Simulation summary

Cs2Ti2NbTe5 (space group P-6m2) | PBEsol+DMFT at 600 K with a fixed double counting, paramagnetic | paramagnet's gap by DMFT 0.0 eV | mass enhancement by DMFT 1.93 | electronic heat capacity coefficient γ by DMFT, per formula unit 51.0 mJ/(mol K²) | largest instantaneous local moment along one axis by DMFT 1.81 μB | paramagnet's largest lasting local moment along one axis by DMFT 0.89 μB
La4NiRh3 (space group Pmm2) | r2SCAN+DMFT at 600 K with a fixed double counting, paramagnetic | paramagnet's gap by DMFT 0.0 eV | mass enhancement by DMFT 1.05 | largest instantaneous local moment along one axis by DMFT 1.14 μB | paramagnet's largest lasting local moment along one axis by DMFT 0.03 μB
Ti7Mn8Ga (space group R3m) | r2SCAN+DMFT at 600 K with a fixed double counting, paramagnetic | paramagnet's gap by DMFT 0.0 eV | mass enhancement by DMFT 1.46 | electronic heat capacity coefficient γ by DMFT, per formula unit 73.5 mJ/(mol K²) | largest instantaneous local moment along one axis by DMFT 2.40 μB | paramagnet's largest lasting local moment along one axis by DMFT 0.84 μB
YFe2BeSi (space group I4mm), double counting: fixed, bands: r2scan, kelvin: 600 | r2SCAN+DMFT at 600 K with a fixed double counting, paramagnetic | paramagnet's gap by DMFT 0.0 eV
FePdP (space group Pnma), double counting: fixed, bands: r2scan, kelvin: 600 | r2SCAN+DMFT at 600 K with a fixed double counting, paramagnetic | paramagnet's gap by DMFT 0.0 eV | paramagnet's largest lasting local moment along one axis by DMFT 0.60 μB | largest instantaneous local moment along one axis by DMFT 1.77 μB
NiPd2Au (space group P4/mmm), double counting: fixed, kelvin: 600 | PBEsol+DMFT at 600 K with a fixed double counting, paramagnetic | paramagnet's gap by DMFT 0.0 eV | paramagnet's largest lasting local moment along one axis by DMFT 0.70 μB | largest instantaneous local moment along one axis by DMFT 1.07 μB
MnCo2Ga4 (space group Cmmm), double counting: fixed, kelvin: 600 | r2SCAN+DMFT at 600 K with a fixed double counting, paramagnetic | paramagnet's gap by DMFT 0.0 eV | paramagnet's largest lasting local moment along one axis by DMFT 2.31 μB | largest instantaneous local moment along one axis by DMFT 2.83 μB
Ti3CSb (space group Imma), double counting: fixed, bands: r2scan, kelvin: 600 | r2SCAN+DMFT at 600 K with a fixed double counting, paramagnetic | paramagnet's gap by DMFT 0.0 eV | mass enhancement by DMFT 1.19 | electronic heat capacity coefficient γ by DMFT, per formula unit 8.6 mJ/(mol K²) | paramagnet's largest lasting local moment along one axis by DMFT 0.12 μB | largest instantaneous local moment along one axis by DMFT 1.59 μB
CoGe (space group P2_1/c), double counting: fixed, bands: r2scan, kelvin: 600 | r2SCAN+DMFT at 600 K with a fixed double counting, paramagnetic | paramagnet's gap by DMFT 0.0 eV | mass enhancement by DMFT 1.35 | electronic heat capacity coefficient γ by DMFT, per formula unit 0.8 mJ/(mol K²) | paramagnet's largest lasting local moment along one axis by DMFT 0.09 μB | largest instantaneous local moment along one axis by DMFT 1.37 μB; vs lab value: CoGe (P213): band gap 0 eV (metallic, no gap)
Y2Fe3RhGe4 (space group P-4m2), double counting: fixed, bands: r2scan, kelvin: 600 | r2SCAN+DMFT at 600 K with a fixed double counting, paramagnetic | paramagnet's gap by DMFT 0.0 eV | mass enhancement by DMFT 1.37 | electronic heat capacity coefficient γ by DMFT, per formula unit 18.9 mJ/(mol K²) | paramagnet's largest lasting local moment along one axis by DMFT 0.37 μB | largest instantaneous local moment along one axis by DMFT 1.76 μB
Nb3CrMn2Si3 (space group Amm2), double counting: fixed, bands: r2scan, kelvin: 600 | r2SCAN+DMFT at 600 K with a fixed double counting, paramagnetic | paramagnet's gap by DMFT 0.0 eV | paramagnet's largest lasting local moment along one axis by DMFT 1.00 μB | largest instantaneous local moment along one axis by DMFT 2.19 μB
Ca3Ni7B2 (space group R-3m) | PBEsol+DMFT at 600 K with a fixed double counting, paramagnetic | paramagnet's gap by DMFT 0.0 eV | mass enhancement by DMFT 1.22 | electronic heat capacity coefficient γ by DMFT, per formula unit 6.7 mJ/(mol K²) | largest instantaneous local moment along one axis by DMFT 0.98 μB | paramagnet's largest lasting local moment along one axis by DMFT 0.06 μB